DFT results

intermetallic Sm₃Ga in Pm3̄m, No. 221 / r2SCAN meta-GGA / electron–phonon coupling constant λ: 1.53 / percentage of the electron-phonon coupling constant λ from the three lowest branches: 46 % / SC transition temperature with 4f magnetism ignored: 8.9 K / superconducting critical temperature T_c in anisotropic theory with 4f magnetism ignored: 9.1 K / critical temperature T_c from McMillan's formula with 4f magnetism ignored: 8.3 K / superconducting transition temperature from the Allen–Dynes equation without 4f moments: 9.2 K
Ba₅TaN₄F₂ in Amm2, No. 38 / r2SCAN meta-GGA / C44: 15.3 GPa / C55: 21.7 GPa / C66: 23.7 GPa
I4₁/amd Sn(110)/P6₃mc Ru₇B₃(101̄0) / r2SCAN+rVV10 / separation work: 3.07 J/m2 / shortest distance across the interface: 2.44 Å / ΔΦ (Sn relative to Ru₇B₃): -0.292 eV
silver beryllium gold oxide AgBe₂Au₃O₈ in P2₁/m, No. 11 / r2SCAN+rVV10 / heat of formation: -1.0 eV/atom
lithium copper selenide LiCuSe in Pnma, No. 62 / r2SCAN meta-GGA / heat of formation: -0.8 eV/atom
thallium silver copper fluoride TlAgCu₂F₈ in I422, No. 97 / r2SCAN+U / distance to the convex hull: 5 meV per atom / D_calc: 6.41 g/cm³ / formation enthalpy with spin-orbit coupling: -1.801 eV/atom
tetragonal lanthanum vanadate in I4₁/amd, No. 141 / PBE0 / calculated VBM–CBM gap: 5.4 eV [expt.: LaVO4 (P21/c): optical gap = 3.4 eV (roughly, from a Tauc plot that assumes an indirect gap, at room temperature, by diffuse reflectance, on a polycrystal)]
intermetallic Cu₃Al in Pmmn, No. 59 / r2SCAN meta-GGA / ρ (I ∥ a) at 300 K: 3.5 μΩ·cm / 300 K resistivity in the b direction: 5.0 μΩ·cm / c-axis resistivity at 300 K: 5.2 μΩ·cm
Ga₂AlB₂Sb₅ in Cm, No. 8 / MACE-MPA-0 (machine-learned potential) (remark: without LO-TO splitting) / ω_max(Γ): 431 cm⁻¹
rock-salt barium oxide, under uniaxial strain of +2.4% in the [001] direction, other dimensions fixed / HSE06 hybrid DFT / average nearest-neighbor distance: 2.766 Å / minimum first-shell distance around O: 2.766 Å / longest center-to-vertex distance in the O coordination polyhedron: 2.832 Å
cobalt titanium vanadium sulfide CoTi₃V₄S₁₄ in P3, No. 143 / HSE06 hybrid DFT / calculated VBM–CBM gap: 0.5 eV
titanium tantalum phosphide TiTaP₂ in P3̄m1, No. 164 / r2SCAN meta-GGA / average partial charge on titanium by Bader partitioning: 1.48 e / average partial charge on tantalum by Bader partitioning: 1.48 e / average partial charge on phosphorus by Bader partitioning: -1.48 e
Fe5Ga2Al in I4/mmm / r2SCAN meta-GGA / reflectance (λ = 450 nm): 51 % / reflectance (λ = 550 nm): 49 % / reflectance (λ = 633 nm): 47 % / reflectance (λ = 650 nm): 48 %
InVO4 in Cmcm, interstitial O / r2SCAN with HSE06 band edges / 0–0 transition energy for electron capture starting from charge state +1: 3.02 eV / Franck–Condon relaxation energy on electron trapping by the +1 charge state: 1.21 eV / mean energy of the phonons coupled to electron capture by a center of charge +1: 76 meV / classical barrier for nonradiative electron capture in the +1 charge state: 0.67 eV / luminescence band maximum for radiative capture of an electron by the defect with charge +1: 1.81 eV / PL FWHM (300 K, electron capture, initial charge +1): 0.75 eV
Y₄GeO₈ in Pnma, No. 62, Ce_{Y}, growth environment most conducive to this defect, lattice site 4c (0.02, 0.25, 0.03) / r2SCAN with HSE06 band edges / E_form at the VBM (q = +1): -2.57 eV / E_form at the VBM (q = 0): 0.86 eV / E_form at the VBM (q = -2): 8.82 eV / E_form at the VBM (q = -3): 11.84 eV
Cs₃Cd(NO₃)I₄ in Pnma, No. 62 / r2SCAN+rVV10 / n-type DOS effective mass: 6.0 m0 / effective density of states in the conduction band at 300 K: 3.6e+20 cm⁻³ / energy difference between the first and second conduction bands: 0.00 eV / effective mass (holes): 3.2 m0 / DOS effective mass m*_DOS (holes): 2.9 m0 / valence-band effective DOS at 300 K: 1.2e+20 cm⁻³
Fm3̄m Cu(110)/R3̄c IrF₃(011̄2), fit 3 / r2SCAN+rVV10 (remark: this method failed a lab check: work of separation) / separation work: 1.75 J/m2
inverse spinel cobalt gallate in Imma, No. 74, geometry: r2SCAN+U / LAK / calculated smallest direct band-gap energy E_g,dir: 0.99 eV
rock-salt scandium antimonide / r2SCAN meta-GGA / surface energy for the energetically favored orientation and termination: 0.59 J/m2 / work function of the most stable termination of the lowest-energy surface: 4.28 eV
scandium hafnium nitride ScHf₄N₅ in R3̄m, No. 166 / r2SCAN+rVV10 / shear modulus μ: 175 GPa / elastic modulus (E): 432 GPa
ordered HgTe₀.₅S₀.₅ in P1, No. 1, +1.2% axial strain in the [100] direction / DFT (PBEsol) / a-axis lattice constant: 4.448 Å / b: 7.462 Å / c-axis length: 10.57 Å / D_calc: 8.638 g/cm³ / average nearest-neighbor distance: 2.540 Å / minimum first-shell distance around Hg: 2.417 Å
gold aluminum gallium sulfide Au₂AlGaS₄ in I222, No. 23 / HSE06+D3(BJ) / calculated smallest valence-to-conduction band gap at the same k-point: 1.919 eV
TaTl3Po4 in I-43m / r2SCAN+rVV10 (remark: One compound that might be among its lowest competing phases, Ta21Po13 (structure by analogy, space group P6mm, with 136 atoms in its primitive cell), went uncalculated, so the energy above the hull may be too low) / distance to the convex hull: 41 meV per atom
paraelectric rubidium dihydrogen phosphate in I4̄2d, No. 122 / r2SCAN shifted to the HSE06 gap / ordinary-ray index of refraction at a wavelength of 589 nm: 1.55 / n (E ∥ c, λ = 589 nm): 1.50 [expt.: refractive index = 1.4941 (at 1000 nm, in the basal plane), refractive index = 1.4813 (at 500 nm, along c)]